DFT results

Ca2NiPt3As4 (space group P-4m2, tetragonal)
functional: r²SCAN
width of hyperbolic range: 0.00 eV
mean interband ε2 from 800 to 2500 nm: 36

MgCd2SSe2 (space group Cm, monoclinic), substitutional tellurium impurity at the selenium site (TeSe) (site 4 of 4), substitution level 1/12
functional: r²SCAN
substitution energy: 0.73 eV

Mg4Zn3 (space group P6/mmm, hexagonal)
functional: r²SCAN
interband ε2 (0.5 eV): 116
interband ε2 (0.75 eV): 98
interband ε2 (1 eV): 71
interband ε2 (1.25 eV): 49
interband ε2 (1.5 eV): 42
interband ε2 (2 eV): 21

CuAgHgSnS4 (space group I-4, tetragonal), (001)-plane biaxial strain: +2.25%
functional: PET-MAD-S 1.6 (machine-learned potential)
remark: without LO-TO splitting
highest zone-center phonon: 310 cm-1

K2Pd3S4 (space group Fddd, orthorhombic)
functional: r²SCAN
remark: without LO-TO splitting
highest zone-center phonon: 359 cm-1

Bi3GaS6 (space group Cmc21, orthorhombic), substitutional tin impurity at the bismuth site (SnBi), Wyckoff position 8b at (0.19, 0.4, 0.07)
functional: r2SCAN+rVV10 with HSE06 band edges
transition level above valence band (+1/-1): 1.11 eV
transition level below conduction band (+1/-1): 1.03 eV

La2MgCu4Ga3 (space group P-4m2, tetragonal)
functional: r²SCAN
shear modulus: 26.9 GPa
Young's modulus: 72.7 GPa
Poisson ratio: 0.35
density: 6.73 g/cm³
hydrostatic bulk modulus: 80.9 GPa
universal anisotropy index: 0.79

YCu (space group Pm-3m)
functional: BEEF-vdW, with its ensemble's spread
formation energy: -0.28 eV/atom
experiment: formation enthalpy -39 kJ/mol

Sr2Au3Sn6 (space group P-62m, hexagonal)
functional: r²SCAN
permittivity at 633 nm (ε1): -5.4
permittivity at 633 nm (ε2): 27

Ca2Ni3CuP4 (space group P-4m2, tetragonal)
functional: r²SCAN
field gradient Vzz (Ca): 0.71 ×10²¹ V/m²
field gradient's asymmetry (Ca): 0.40
quadrupole coupling size (Ca): 0.700 MHz
highest NQR line (Ca): 0.148 MHz
field gradient Vzz (Cu): 0.19 ×10²¹ V/m²
field gradient's asymmetry (Cu): 0.00

Fe14ZnGe (space group Cmmm, orthorhombic)
functional: r²SCAN
field gradient Vzz (Zn): 3.96 ×10²¹ V/m²
field gradient's asymmetry (Zn): 0.12
quadrupole coupling size (Zn): 11.7 MHz
highest NQR line (Zn): 3.50 MHz
field gradient Vzz (Ge): -1.81 ×10²¹ V/m²
field gradient's asymmetry (Ge): 0.63

rhombohedral BaTiO3 (space group R3m), electrons
functional: r2SCAN + SOC
highest power factor over relaxation time (300 K): 22 ×10¹⁰ W/(m K² s)
highest power factor over relaxation time (600 K): 60 ×10¹⁰ W/(m K² s)
highest power factor over relaxation time (900 K): 90 ×10¹⁰ W/(m K² s)

RbSb2 (space group C2/m, monoclinic), substitutional nitrogen impurity at the antimony site (NSb), Wyckoff 4i, x = 0.1, y = 0, z = 0.61, growth conditions giving the defect its lowest formation energy
functional: r2SCAN+rVV10 with HSE06 band edges
remark: further charges may be stable
formation energy with Fermi level at valence band top (charge 0): 2.97 eV
formation energy with Fermi level at valence band top (charge -1): 3.87 eV
formation energy with Fermi level at valence band top (charge -2): 4.68 eV

Ca3TeS2 (space group P-3m1, trigonal), electron carriers
functional: r2SCAN + SOC
Seebeck coefficient at 300 K (doping 1e+18 per cm³): -499 μV/K
Seebeck coefficient at 300 K (doping 1e+19 per cm³): -303 μV/K
Seebeck coefficient at 300 K (doping 1e+20 per cm³): -127 μV/K
Seebeck coefficient at 300 K (doping 1e+21 per cm³): -32 μV/K

Ni(SeO3)2 (space group P21/c, monoclinic)
functional: r2SCAN+U
electron density of states mass: 3.8 m_e
effective density of conduction states at 300 K: 1.9e+20 per cm³
distance to the next conduction band: 0.00 eV
hole mass: 2.9 m_e
hole density of states mass: 4.7 m_e
effective density of valence states at 300 K: 2.5e+20 per cm³

VAu3 (space group Pm-3m, cubic)
functional: PBEsol
density of states within about 0.2 eV of the Fermi level: 0.884 states/eV per atom
mean Fermi velocity: 2.878 10⁵ m/s
spin polarisation near the Fermi level: 40.06 %
largest spin moment on one atom: 2.641 μB

BaCrS2 (space group P4/nmm), -3% biaxial strain in the (001) plane
functional: r²SCAN
density of states within about 0.2 eV of the Fermi level: 0.096 states/eV per atom
spin polarisation near the Fermi level: 99.99 %
largest spin moment on one atom: 3.268 μB

Cs3Dy3PaS8 (space group R-3m, rhombohedral)
functional: r2SCAN+rVV10
electron effective mass: 0.61 m_e

Pd4Au5 (space group C2/m, monoclinic)
functional: r²SCAN
bulk modulus: 168 GPa

ScTlSe2 (space group R-3m, rhombohedral)
functional: PBEsol
shear modulus (Hill average): 28.89 GPa
Young's modulus (Hill average): 72.62 GPa
elastic constant C11: 86.14 GPa
elastic constant C12: 25.23 GPa
elastic constant C13: 33.50 GPa

Mg2CdZnSe4 (space group Cm, monoclinic), under biaxial strain of +1.6% in the (001) plane, other dimensions fixed
functional: GLLB-SC
theoretical band gap: 2.89 eV

BaSnO3 (100) (Pm-3m) with a KBr (100) (Fm-3m) overlayer
functional: r2SCAN+rVV10
work of separation: 0.430 J/m²
shortest distance across: 2.79 Å
interface dipole: -0.714 eV

BeAs2 (space group C2/c, monoclinic), electron carriers
functional: HSE06 + SOC
highest power factor over relaxation time (300 K): 14 ×10¹⁰ W/(m K² s)
highest power factor over relaxation time (600 K): 41 ×10¹⁰ W/(m K² s)
highest power factor over relaxation time (900 K): 68 ×10¹⁰ W/(m K² s)

CoPd3O6 (space group Cmmm, orthorhombic)
functional: r2SCAN+U
magnetic moment: 0.00 μB/atom